## monoclinic GeH2Br2 [C2/c, monoclinic]
rev-vdW-DF2 results
formation energy: -0.25 eV atom⁻¹

## Mn2CrTaO6 [R3]
DFT (r2SCAN) results
formation energy: -2.47 eV atom⁻¹

## monoclinic AgZnInSe3 [Cm, monoclinic]
r2SCAN+rVV10 results
formation energy: -0.59 eV atom⁻¹

## Mg3BrCl5 [P63cm]
r2SCAN+rVV10 results
formation energy: -2.14 eV atom⁻¹

## CsPd5BiS2 [P4/mmm]
r2SCAN+rVV10 results
formation energy: -0.53 eV atom⁻¹

## chalcopyrite AgGaTe2
PBE+D3 results
formation energy: -0.23 eV atom⁻¹
experiment: formation enthalpy -140.2 kJ/mol, or -0.3633 eV/atom

## rhombohedral GaBr3Cl6 [R-3, rhombohedral]
r2SCAN+rVV10 results
formation energy: -0.57 eV atom⁻¹

## BaReN3 [R3m]
DFT (r2SCAN) results
formation energy: -0.57 eV atom⁻¹

## monoclinic Fe3Co3Si4 [C2/m, monoclinic]
DFT (r2SCAN) results
formation energy: -0.34 eV atom⁻¹

## orthorhombic KPt2 [Pmma, orthorhombic]
DFT (PBEsol) results
formation energy: -0.18 eV atom⁻¹

## cubic LaCoO3 [Pm-3m]
r2SCAN+U results
formation energy: -2.50 eV atom⁻¹
experiment: LaCoO3 (R-3c): formation enthalpy -1232 kJ/mol (powder, 298.15 K, acid solution calorimetry)

## Mg2ZnP2 [P3m1]
DFT (r2SCAN) results
formation energy: -0.64 eV atom⁻¹

## tetragonal RbFe2Br2F5 [I4/mmm, tetragonal]
r2SCAN+rVV10 results
formation energy: -2.21 eV atom⁻¹

## sudovikovite (PtSe2)
r2SCAN+D4 results
formation energy: -0.45 eV atom⁻¹

## monoclinic Tl2Hg3Se3S [Cc, monoclinic]
HSE06+D3 results
formation energy: -0.32 eV atom⁻¹

## hexagonal Ir2CS [P63/mmc, hexagonal]
PET-OMat-S (machine-learned potential) results
formation energy: 0.69 eV atom⁻¹

## trigonal LaSc2N3 [P-3m1, trigonal]
DFT (r2SCAN) results
formation energy: -1.78 eV atom⁻¹

## tetragonal KAg2PS4 [I-42m, tetragonal]
DFT (r2SCAN) results
formation energy: -0.60 eV atom⁻¹

## HfCo [Pnma]
DFT (r2SCAN) results
formation energy: -0.25 eV atom⁻¹
experiment: HfCo (Pm-3m): formation enthalpy -0.4436 eV/atom (298 K, direct synthesis calorimetry)

## trigonal Al2TeO6 [P-31m, trigonal]
hybrid DFT (HSE06) results
formation energy: -2.13 eV atom⁻¹

## KGaSiO4 [P63]
DFT (PBE) results
formation energy: -2.32 eV atom⁻¹

## triclinic Th3Si(P2O7)4 [P1, triclinic]
DFT (r2SCAN) results
formation energy: -2.83 eV atom⁻¹

## rhombohedral ordered In0.5Ga0.5N [R3m, rhombohedral]
DFT (LDA) results
formation energy: -0.42 eV atom⁻¹

## orthorhombic LaMgAl [Pnma, orthorhombic], treated as non-magnetic
DFT (r2SCAN) results
formation energy: -0.32 eV atom⁻¹